{"formula": "RbCaRhH6", "sg": "R3m", "xc": "DFT (r2SCAN)", "V/N [A^3/atom]": 14.7}
{"formula": "Zr₃GeO₈", "sg": "#121", "xc": "PET-MAD-S 1.6 (machine-learned potential)", "V/N [A^3/atom]": 11.0, "expt.": "volume 10.91 Å³/atom (diffraction)"}
{"formula": "TlTeF₅", "sg": "#1", "xc": "DFT (r2SCAN)", "V/N [A^3/atom]": 18.6, "expt.": "TlTeF5 (Pnma): volume 17.93 Å³/atom (diffraction)"}
{"formula": "cubic barium fluoride", "xc": "PET-OMAD-S (machine-learned potential)", "V/N [A^3/atom]": 19.5, "expt.": "volume 19.86 Å³/atom (diffraction)"}
{"formula": "wolframite-type scandium niobate", "sg": "#13", "xc": "DFT (r2SCAN)", "V/N [A^3/atom]": 11.6}
{"formula": "BaOsO₅", "sg": "#155", "case": "spin polarisation off", "xc": "r²SCAN+rVV10", "V/N [A^3/atom]": 14.5}
{"formula": "antifluorite Na2Se", "sg": "Fm-3m", "xc": "DFT (r2SCAN)", "V/N [A^3/atom]": 26.0, "expt.": "volume 26.31 Å³/atom (diffraction)"}
{"formula": "Y₂B₃H", "sg": "#166", "xc": "DFT (r2SCAN)", "V/N [A^3/atom]": 11.9}
{"formula": "half-Heusler NaZnAs", "xc": "LAK", "V/N [A^3/atom]": 21.0}
{"formula": "BaAs₂O₆", "sg": "#162", "xc": "r²SCAN+rVV10", "V/N [A^3/atom]": 13.4}
{"formula": "Li2(BF4)F", "sg": "I41/amd", "xc": "DFT (r2SCAN)", "V/N [A^3/atom]": 9.9}
{"formula": "KLiTe", "sg": "P4/nmm", "xc": "PET-OMAD-S (machine-learned potential)", "V/N [A^3/atom]": 29.0, "expt.": "volume 30.12 Å³/atom (diffraction)"}
{"formula": "ordered In₀.₅Al₀.₅P₀.₅As₀.₅", "sg": "#156", "case": "(0001) biaxial strain, ε = +1.5%", "xc": "AM05", "V/N [A^3/atom]": 24.8}
{"formula": "K2Sn2O3", "sg": "R-3m", "xc": "DFT (r2SCAN)", "V/N [A^3/atom]": 24.1}
{"formula": "gamma′-TaCo₃", "case": "ε_[001] = -1%, uniaxial", "xc": "EAM (force field)", "V/N [A^3/atom]": 12.3, "expt.": "unstrained TaCo3 (Pm-3m): volume 12.36 Å³/atom (diffraction)"}
{"formula": "Hf2GeWN6", "sg": "R3", "xc": "DFT (r2SCAN)", "V/N [A^3/atom]": 12.3}
{"formula": "LiTlHPO3", "sg": "P3", "xc": "r²SCAN+rVV10", "V/N [A^3/atom]": 15.1, "expt.": "LiTlHPO3 (C2): volume 13.84 Å³/atom (diffraction)"}
{"formula": "HgSiSe₃", "sg": "#20", "xc": "r²SCAN+rVV10", "V/N [A^3/atom]": 26.9}
{"formula": "ScTaB₄", "sg": "#191", "xc": "DFT (r2SCAN)", "V/N [A^3/atom]": 9.4}
{"formula": "WMoC", "sg": "#119", "xc": "SevenNet-l3i5 (machine-learned potential)", "V/N [A^3/atom]": 12.6}
{"formula": "RuAt2", "sg": "Fd-3m", "xc": "DFT (r2SCAN)", "V/N [A^3/atom]": 32.7}
{"formula": "SrMg2As2", "sg": "P-3m1", "xc": "DFT-LDA", "V/N [A^3/atom]": 23.8}
{"formula": "Hf₂SnO₂S₄", "sg": "#164", "xc": "r²SCAN+rVV10", "V/N [A^3/atom]": 18.8}
{"formula": "MgGa2Te4", "sg": "I-4", "xc": "DFT (r2SCAN)", "V/N [A^3/atom]": 32.7}
{"formula": "WMn₅B₄", "sg": "#92", "xc": "DFT (r2SCAN)", "V/N [A^3/atom]": 9.5}
{"formula": "Ba₂ZnGa₂Si", "sg": "#187", "xc": "DFT (r2SCAN)", "V/N [A^3/atom]": 27.8}
{"formula": "cobalt diphosphide (CoP₂)", "sg": "#58", "xc": "DFT (r2SCAN)", "V/N [A^3/atom]": 13.0}
{"formula": "MgZnO2", "sg": "P-4m2", "xc": "DFT (PBE)", "V/N [A^3/atom]": 12.3}
{"formula": "TiTaNb2C4", "sg": "P4/mmm", "xc": "MACE-MPA-0 (machine-learned potential)", "V/N [A^3/atom]": 11.0}
{"formula": "NaAgCl₂", "sg": "#123", "xc": "DFT-LDA", "V/N [A^3/atom]": 19.6}
{"formula": "nitrosyl chloride (NOCl)", "sg": "#62", "xc": "r²SCAN+rVV10", "V/N [A^3/atom]": 19.5}
{"formula": "RbFeAl₂F₉", "sg": "#65", "xc": "DFT (r2SCAN)", "V/N [A^3/atom]": 12.9}